First-principles data

With r²SCAN, we obtain for TlBeScS3 in Cmcm a volume of 22 Å^3/atom.

With r²SCAN, we obtain for Ca2Pt7InP3 in I-4m2 a spectral reflectance R(λ) at 450 nm of 48 %, a spectral reflectance R(λ) at 550 nm of 52 %, a spectral reflectance R(λ) at 633 nm of 57 % and a spectral reflectance R(λ) at 650 nm of 57 %.

Experiment gives KNO3 (Pnma) a volume of 15.96 Å³/atom (298 K, diffraction). With B3LYP, we obtain for alpha-nitrate of potash a volume of 17 Å^3/atom.

Calculations on MgIrP in P21/c with LDA yield a computed band gap of 0.0 eV.

Calculations on ordered Hf0.5Ti0.5Fe2 in F-43m with r²SCAN (remark: doubtful) yield a volume of 14 Å^3/atom.

Calculations on RbAgBaI4 in P21/m with r2SCAN+rVV10 yield an enthalpy of formation of -1.4 eV/atom.

Calculations on Pm-3m LaZn(110) on F-43m GaSb(110) with r2SCAN+rVV10 (remark: this method failed a lab check: work of separation) yield a work of separation (WoS) of 1.55 J/m^2.

With PET-MAD-S 1.6 (machine-learned potential), we obtain for MoTi3Zr2C6 in P4/mmm a G_VRH of 163.6 GPa, a VRH Young's modulus of 398.4 GPa, a c11 of 448.4 GPa, a c12 of 166.0 GPa, a c13 of 93.91 GPa and a c33 of 510.2 GPa.